Computed values

compound; symmetry; system; functional; remark; result; measured
InCr₅S₈; C2/m, #12; -; r2SCAN; -; "energy above hull 0.0 meV/atom; cohesive energy 4.09 eV/atom; density 4.06 g/cm³"; -
SrAuAl; P-6m2; -; r2SCAN; -; "states at the Fermi level per eV per atom of its element (Sr 4d) 0.43; states at the Fermi level per eV per atom of its element (Au 5d) 0.092; states at the Fermi level per eV per atom of its element (Al 3p) 0.99"; -
HgZn₃S₂Te₂; P3m1, #156; -; HSE06; -; calculated smallest direct gap 0.198 eV; -
FeCo₃Al₂; P4/mmm, #123; (110) surface; r2SCAN; -; work function 4.9 eV; -
Zr₃Ni₂Pt₂As₄; Pm, #6; -; r2SCAN; -; "plasma frequency 1.05 eV; rms Fermi velocity 1.72 ×10⁵ m/s; resistivity times mean free path 82.4 ×10⁻¹⁶ Ω m²; lowest plasma frequency 0.87 eV; highest plasma frequency 1.16 eV; resistivity times mean free path along best axis 63.7 ×10⁻¹⁶ Ω m²"; -
ScNbCN; P6̄m2, #187; m/n superlattice, m = 2, n = 2; TPSS; -; density of states within about 0.4 eV of the Fermi level 0.359 states/eV per atom; -
Y4In5; P63/mcm; -; r2SCAN; -; "interband ε2 (3 eV) 10; interband ε2 (5 eV) 7.6"; -
Sc6NbIn5; Cmmm; -; r2SCAN; -; "reflectance (450 nm) 50 %; reflectance (550 nm) 52 %; reflectance (633 nm) 54 %; reflectance (650 nm) 55 %"; -
CaZn₂; Imma, #74; -; r2SCAN; -; "rms displacement along one axis at 298 K (Ca) 0.108 Å; rms displacement along one axis at 298 K (Zn) 0.111 Å"; -
W₈Hg; I4/mmm, #139; -; r2SCAN+SOC; -; density of states within about 0.2 eV of the Fermi level 0.541 states/eV per atom; -
simple cubic BaBiO₃; -; -; r2SCAN; -; volume 17 Å³ per atom; BaBiO3 (C2/m): volume = 16.42 Å³/atom (diffraction)
Li₂RaSiSe₄; I4̄2m, #121; -; PBEsol; -; "density 4.772 g/cm³; mean distance to the nearest neighbour 2.506 Å; lattice constant a 6.953 Å; lattice constant c 8.404 Å; mean distance from the Si site to its 4 nearest neighbours 2.285 Å"; -
FeCo₃Ni₃; P6₃/m, #176; -2.4% isotropic strain within the (0001) plane; PBEsol; -; "density of states within about 0.4 eV of the Fermi level 0.818 states/eV per atom; spin polarisation near the Fermi level -45.66 %; largest spin moment on one atom 2.559 μB; energy relative to the unstrained cell 20.72 meV/atom; mean in-plane stress, positive in tension -13.81 GPa"; -
MgZn₅Se₆; P6̄2m, #189; -; PBEsol; -; volume 22 Å³ per atom; -
cubic Co₃O₄; -; -; r2SCAN+U; -; electron effective mass 1.10 electron masses; -
WRh₃ on 6H-SiC(0001); -; -; r2SCAN with HSE06 band edges; this method failed its lab check; "electron barrier 1.65 eV; hole barrier 1.26 eV"; -
LiBaBi; P6₃/mmc, #194; -; HISS; -; "calculated widest gap near the Fermi level 1.309 eV; calculated gap between filled and empty levels 1.309 eV"; -
AgCuSe; Cm, #8; -; r2SCAN+rVV10; -; bulk modulus 44 GPa; -
AgGa₂BiTe₂; I4̄m2, #119; -; r2SCAN; -; volume 31 Å³ per atom; -
Ag₂Cu₂Cl₇; P1̄, #2; -; r2SCAN+U+rVV10; -; "nearest neighbours (Cu–Cl) 2.28 Å; nearest neighbours (Ag–Cl) 2.47 Å"; -
MnNiSn; P6₃/mmc, #194; (112̄0) surface, d_slab = 4.3 Å; HSE06; -; calculated band gap 0.0 eV; -
Cs₂MgSiS₄; Fddd, #70; -; r2SCAN+rVV10; -; "electrons per atom (filled shells, Cs 5p) 6.0; band centre from the valence band top (filled shells, Cs 5p) -7.76 eV; electrons per atom (filled shells, Si 3p) 2.3; electrons per atom (filled shells, S 3p) 5.0; band centre from the valence band top (filled shells, S 3p) -1.70 eV"; -
CaSiTeO₆; P312, #149; temperature: 300; Boltzmann equation in r2SCAN; -; "mean lattice thermal conductivity at 300 K by the Boltzmann equation in r2SCAN 13.41 W/(m K); lattice thermal conductivity in its worst direction at 300 K by the Boltzmann equation in r2SCAN 6.01 W/(m K); ratio of the best direction's lattice thermal conductivity to the worst's at 300 K by the Boltzmann equation in r2SCAN 2.85; mean width of the phonons, as a share of their frequency, at 300 K by the Boltzmann equation in r2SCAN 0.90 %; share of the lattice thermal conductivity that is tunnelling between modes at 300 K by the Boltzmann equation in r2SCAN 1.00 %"; -
CdZn₄S₅; Cm, #8; neutral interstitial Cd, 30-atom cell, chemical potentials of the pure elements; PBEsol; -; formation energy 3.7 eV; -
SrRh₆GeSb₃; P6̄m2, #187; -; r2SCAN; -; volume 18 Å³ per atom; -
GePoTe; P2₁/m, #11; -; rMS-RPBEl; doubtful: it includes the strain energy of another functional's geometry; formation energy 0.1 eV per atom; -
Zr₆RuAl₂; P6̄2m, #189; -; r2SCAN; -; "absorption of a small sphere in water (400 to 700 nm) 13 μm²/μm³; absorption of a small sphere in water (700 to 1350 nm) 5.4 μm²/μm³"; -
β-Ga2O3; C2/m; interstitial O next to interstitial O; HSE06; O_i–O_i(-4) may not be converged; "metastable transition level above valence band (-3/-4) 3.39 eV; metastable transition level below conduction band (-3/-4) 0.79 eV"; -
KIn2Sn2Cl7; Imm2; -; HSE06; -; "calculated least direct gap 2.45 eV; calculated band gap with spin-orbit coupling 2.28 eV; calculated least direct gap with spin-orbit coupling 2.28 eV"; -
Ba₂GeO₄; Fddd, #70; cell parameters taken from Ba₂SiO₄; r2SCAN; without LO-TO splitting; highest zone-center phonon 757 cm⁻¹; -
Ba4GaNb3O12; Im-3m; -; r2SCAN; -; "electrons per atom (filled shells, Nb 4d) 2.8; band centre from the Fermi level (filled shells, Nb 4d) -5.60 eV; electrons per atom (filled shells, O 2p) 5.0; band centre from the Fermi level (filled shells, O 2p) -5.19 eV"; -
Zr₃PdGa₃; C2/m, #12; -; r2SCAN; -; "field gradient Vzz (Pd) -4.95 ×10²¹ V/m²; field gradient's asymmetry (Pd) 0.70; quadrupole coupling size (Pd) 79.0 MHz; highest NQR line (Pd) 22.0 MHz"; -